Simulation summary

Within HSE06+D3, fcc Ar (space group Fm-3m) (-0.8% biaxial strain in the (111) plane) is found to have a V/N of 42.1 Å^3/atom.
Within r2SCAN, AgGaSeS (space group I212121) is found to have a V/N of 23.1 Å^3/atom.
SrMgSnSe4 (space group Fdd2) was studied in PBE0, where its V/N equals 29.2 Å^3/atom. Experiment gives it a volume of 28.47 Å³/atom (293 K, diffraction).
NaCu3S8 (space group R-3) was studied in r2SCAN, where its V/N equals 17.3 Å^3/atom.
Within r2SCAN, CrCoB (space group Fmmm) is found to have a V/N of 8.9 Å^3/atom.
LaSc2LuO6 (space group P3m1) was studied in PBEsol, where its V/N equals 12.6 Å^3/atom.
MgBe2Te3 (space group Cmc2_1) was studied in vdW-DF3-opt2, where its V/N equals 25.7 Å^3/atom.
Na2LiIrBr6 (space group P-3m1) was studied in r2SCAN, where its V/N equals 29.9 Å^3/atom.